compound	space group	case	method	remark	result	experimental value
green phase BaTm₂CuO₅	-	-	r2SCAN+D4	-	cell volume per atom 13.1 A^3/atom	volume 13.39 Å³/atom (diffraction)
Co<sub>6</sub>OF<sub>11</sub>	No. 1	-	r2SCAN+U	-	NN Co–O separation 1.74 angstrom; NN Co–F separation 1.98 angstrom	-
Ni₅CuB₂	Immm	-	r²SCAN	-	number of 3d electrons per nickel atom in filled states 8.8; centre of gravity of the occupied Ni 3d states with respect to the Fermi energy -2.28 eV; number of 3d electrons per copper atom in filled states 9.8; centre of gravity of the occupied Cu 3d states with respect to the Fermi energy -2.70 eV; number of 2p electrons per boron atom in filled states 2.7; centre of gravity of the occupied B 2p states with respect to the Fermi energy -4.76 eV	-
BaLaFeNbO6	I-4	-	r2SCAN+U shifted to the HSE06 gap	-	RI (long-wavelength limit) 2.22; high-frequency dielectric constant 4.92; optical constant n at 589 nm 2.31; long-wavelength refractive-index anisotropy 0.009; birefringence at 589 nm 0.022; E<sub>onset</sub> (direct absorption, α = 1/μm) 2.75 eV	-
Au<sub>5</sub>GaAl intermetallic	No. 74	-	r²SCAN	-	Fermi-level density of states g(E<sub>F</sub>) in the presence of SOC 0.34 per eV per atom	-
a-Hf<sub>0.76</sub>La<sub>0.16</sub>Si<sub>0.08</sub>O<sub>0.88</sub>N<sub>0.69</sub>	-	-	r2SCAN+rVV10	a learned potential made the glass	specific heat capacity in the harmonic approximation at 100 K 0.119 kJ/(kg K); specific heat capacity in the harmonic approximation at 150 K 0.171 kJ/(kg K); specific heat capacity in the harmonic approximation at 200 K 0.211 kJ/(kg K); specific heat capacity in the harmonic approximation at 250 K 0.241 kJ/(kg K); specific heat capacity in the harmonic approximation at 300 K 0.264 kJ/(kg K); specific heat capacity in the harmonic approximation at 400 K 0.294 kJ/(kg K)	-
ScNiCuZn intermetallic	No. 216	-	PET-OMat-S (machine-learned potential)	-	bulk elastic modulus 112 GPa	-
CuFr<sub>5</sub>O<sub>2</sub>S	No. 123	-	optPBE-vdW	-	cell volume per atom 38.9 A^3/atom	-
Pbam Bi2Al4O9(010) on P63mc ZnO(11-20)	-	-	r2SCAN+rVV10	-	ideal work of separation (W<sub>sep</sub>) 0.666 J m-2; shortest nearest-neighbour distance across the interface 2.00 angstrom; potential step due to the interface dipole -0.720 eV	-
ytterbium rhodium germanide (YbRh<sub>2</sub>Ge<sub>2</sub>)	No. 139	-	r²SCAN	-	ħω_p 3.77 eV; rms electron group velocity at E<sub>F</sub> 4.47 ×10⁵ m/s; ρλ 15.9 ×10⁻¹⁶ Ω m²; ω<sub>p</sub>,min 3.38 eV; highest plasma frequency ω<sub>p</sub> in any direction 4.46 eV; best-axis ρλ 11.6 ×10⁻¹⁶ Ω m²	-
Cd3S2Se	Immm	-	PBEsol	-	θ<sub>D</sub>^el 285.7 K	-
CaIr3Si2	Imma	-	r²SCAN	-	bulk elastic modulus 195 GPa	-
CuAu<sub>3</sub>GaAl intermetallic	No. 11	-	r²SCAN	-	CIE 1976 lightness 87; CIELAB red-green coordinate a* 1; colour coordinate b* 4; C*<sub>ab</sub> 4	-
GaAgCaSe<sub>2</sub>S	No. 1	-	LDA	-	hole effective mass m<sub>h</sub>* harmonically averaged over directions 1.024 m0	-
ordered MgTe<sub>0.5</sub>Se<sub>0.5</sub>	No. 160	-	r2SCAN+rVV10	-	magnetic moment per atom 0.00 Bohr magnetons per atom	-
HgAg<sub>2</sub>SiTeSe<sub>3</sub>	No. 8	-	r2SCAN + spin-orbit coupling	The undoped crystal's own electrons and holes change the coefficient by 10 μV/K or more up to 10¹⁹ per cm³ at 600 K and up to 10²⁰ at 900 K, and the second set's often at heavier doping and lower temperature too. Those values, of which some even have their sign reversed, hang on the gap, and on giving electrons and holes the same relaxation time. r2SCAN usually makes a gap too narrow. HSE06 gives these bands a gap of 0.81 eV	intrinsic Seebeck coefficient at 300 K -351 μV/K; intrinsic Seebeck coefficient at 600 K -169 μV/K; intrinsic Seebeck coefficient at 900 K -130 μV/K	-
manganese chromium oxide (MnCr<sub>2</sub>O<sub>4</sub>)	No. 62	-	r2SCAN+U shifted to the HSE06 gap	-	RI (long-wavelength limit) 2.20; high-frequency dielectric constant 4.84; optical constant n at 589 nm 2.26; long-wavelength refractive-index anisotropy 0.058; birefringence at 589 nm 0.065; Abbe number 28	-
Cu7Ge	Fm-3m	-	r²SCAN	-	copper phonon band centre 159 cm⁻¹; germanium phonon band centre 156 cm⁻¹	-
C<sub>16</sub>H<sub>10</sub>N<sub>4</sub>O<sub>4</sub>	No. 2	-	HSE06	-	calculated E<sub>g</sub> 4.09 eV	-
Er2Mn2O7	Fd-3m	-	r2SCAN+U and HSE06	-	highest polar longitudinal optical phonon frequency 714 cm⁻¹	-
GeP<sub>2</sub>S<sub>6</sub>	No. 146	-	r2SCAN+rVV10	-	E<sub>f</sub> -0.26 eV per atom	-
titanium aluminum phosphide (Ti<sub>6</sub>Al<sub>2</sub>P)	No. 189	-	r²SCAN	-	resistivity ρ at 300 K 36.3 μΩ-cm	-
sodium bismuth nickel oxide (Na<sub>2</sub>BiNi<sub>2</sub>O<sub>6</sub>)	No. 12	-	HSE06	-	largest magnitude of the magnetisation integrated over one Ni-centred atomic sphere 1.44 μB	-
Ta<sub>3</sub>Te<sub>2</sub>Se<sub>4</sub>	No. 156	-	r2SCAN+rVV10	-	E<sub>f</sub> -0.73 eV per atom	-
TlErCr2O8	P-3m1	-	r2SCAN shifted to the HSE06 gap	-	RI (long-wavelength limit) 2.00; high-frequency dielectric constant 3.99; optical constant n at 589 nm 2.08; long-wavelength refractive-index anisotropy 0.018; birefringence at 589 nm 0.006; Abbe number 16	-
scandium gallium antimonide (Sc<sub>6</sub>GaSb<sub>2</sub>)	No. 189	-	r²SCAN	-	imaginary part of the interband dielectric function at 0.5 eV 27; imaginary part of the interband dielectric function at 0.75 eV 24; imaginary part of the interband dielectric function at 1 eV 19; imaginary part of the interband dielectric function at 1.25 eV 14; imaginary part of the interband dielectric function at 1.5 eV 16; imaginary part of the interband dielectric function at 2 eV 18	-
IrBaTeO<sub>6</sub>	No. 149	-	r²SCAN	-	band gap pressure coefficient -5.9 meV/GPa; calculated dE_g/d ln V 0.54 eV; calculated volume deformation potential of the minimum direct band gap 0.62 eV; log-log slope of magnetic moment versus volume 0.06; bulk modulus −V(∂P/∂V) 91.8 GPa	-
NbVAu<sub>2</sub> intermetallic	No. 123	(110) biaxial strain, ε = +1.5%	PBEsol	-	lowest zone-centre optic mode frequency (negative when imaginary) 78.09 cm⁻¹	-
Sc6SiSe5	C2/m	-	r²SCAN	-	E<sub>f</sub> -1.70 eV per atom	-
Y<sub>2</sub>SiO<sub>5</sub>(20-1) with a Cu(111) overlayer	-	-	r2SCAN+rVV10	-	shortest nearest-neighbour distance across the interface 1.97 angstrom; potential step due to the interface dipole 1.48 eV	-
monoclinic BiBaO<sub>3</sub>	No. 12	-	HISS	-	calculated E<sub>g</sub> (direct) 2.658 eV	-
VRu<sub>2</sub> intermetallic	No. 71	-	r²SCAN	-	density 10.38 g/cc; atomization energy per atom 5.77 eV per atom; electronic DOS g(E<sub>F</sub>) 1.203 per eV per atom	-